Simulation summary

Calculations on beta-MoGe2 (I4/mmm) (+3% uniaxial strain along [100]) with PBEsol yield a density of states within about 0.2 eV of the Fermi level of 0.246 states/eV per atom, a mean Fermi velocity of 3.870 10⁵ m/s, an energy relative to the unstrained cell of 11.13 meV/atom and a uniaxial stress, positive in tension of 8.020 GPa.
With PBEsol+SOC, we obtain for rock-salt neodymium(III) nitride a density of states within about 0.2 eV of the Fermi level of 3.007 states/eV per atom, a largest spin moment on one atom of 2.755 μB and a largest orbital moment on one atom, in size of 2.643 μB. As measured, it has an ordered moment of 2.69 μB (for Nd, powder neutron diffraction).
Calculations on Ti3Ag2NiGaAl2 (Amm2) with HSE06 yield a density of states within about 0.2 eV of the Fermi level of 0.399 states/eV per atom.
Calculations on WRuCoNi (Pmmm, No. 47) (+3% biaxial strain in the (001) plane) with PBEsol+SOC yield a density of states within about 0.2 eV of the Fermi level of 0.843 states/eV per atom, a largest spin moment on one atom of 0.573 μB and a largest orbital moment on one atom, in size of 0.037 μB.
Calculations on ordered Ti0.5Hf2.5Ta2 (P4/mmm, No. 123) with PBEsol yield a density of states within about 0.2 eV of the Fermi level of 1.663 states/eV per atom, a shear modulus (Hill average) of 28.86 GPa, a Young's modulus (Hill average) of 80.80 GPa, an elastic constant C11 of 154.1 GPa, an elastic constant C12 of 120.2 GPa and an elastic constant C13 of 127.7 GPa.
Calculations on CaAu2InS4 (I-42m, No. 121) with vdW-DF-cx yield a density of states within about 0.2 eV of the Fermi level of 0.129 states/eV per atom.
With mBEEF, we obtain for Pd2AgSb (Fm-3m) a density of states within about 0.2 eV of the Fermi level of 0.457 states/eV per atom and a mean Fermi velocity of 6.921 10⁵ m/s.
With r2SCAN, we obtain for ordered ScBiTe0.5Se0.5 (P4mm, No. 99) (+1% biaxial strain in the (100) plane) a density of states within about 0.2 eV of the Fermi level of 0.131 states/eV per atom, an energy relative to the unstrained cell of 1.522 meV/atom and a mean in-plane stress, positive in tension of 0.962 GPa.